Computed values

Within DFT (PBEsol), C in Fd-3m (+1.6% biaxial strain in the (001) plane) is found to have a computed smallest direct gap of 5.150 eV. In experiments on unstrained C (Fd-3m), the smallest direct gap is 7.3 eV (ultraviolet reflectance with Kramers-Kronig analysis).

Within DFT (PBEsol), cassiterite (tin dioxide) is found to have a computed smallest direct gap of 0.917 eV. As measured, SnO2 (P42/mnm) has a band gap of 3.5 eV (n-type electrode).